Computed values

| Crystal | Symmetry | experiment | Theory | Result |
|---|---|---|---|---|
| W2NiLa2Ba2O12 | R-3m, rhombohedral | W2NiLa2Ba2O12 (R-3): ordered moment 1.94 μB (for Ni, 1.7 K, neutron powder diffraction) | r2SCAN+U | site moments (Ni) 1.70 μB |
| Np3ScNa4S8 | R-3m, rhombohedral | - | r2SCAN | site moments (Sc) 0.07 μB; site moments (Np) 3.62 μB |
| MnCoRhGe | F-43m | - | r2SCAN | site moments (Mn) 3.53 μB; site moments (Co) 1.38 μB; site moments (Rh) 0.30 μB; site moments (Ge) -0.05 μB |
| NpCl3F | C2/m, monoclinic | - | r2SCAN+rVV10 | site moments (Np) 2.42 μB |